Calculated properties

Calculations on SrI<sub>2</sub>·6H<sub>2</sub>O (space group P321) with hybrid DFT (HSE06) yield a calculated direct band gap of 4.49 eV, a bandgap calculated with spin–orbit coupling (SOC) of 4.37 eV and a calculated direct band gap with SOC of 4.37 eV.

Calculations on cesium osmium bromide (Cs<sub>2</sub>OsBr<sub>6</sub>) (space group Fm-3m) with hybrid DFT (HSE06) yield a calculated direct band gap of 1.53 eV.

Calculations on As1 S2 Tl1 (space group P2<sub>1</sub>/c) (geometry optimized at the r²SCAN+rVV10 level) with DD-r2SCANH with spin-orbit coupling yield a calculated direct band gap of 2.51 eV. In experiments on it, the band gap is 2.25 eV (lorandite, single crystal, polarized optical spectroscopy).

Calculations on thallium vanadium bromide (Tl<sub>6</sub>VBr<sub>8</sub>) (space group Fm-3m) with hybrid DFT (HSE06) yield a calculated direct band gap of 2.34 eV and a bandgap calculated with spin–orbit coupling (SOC) of 2.13 eV.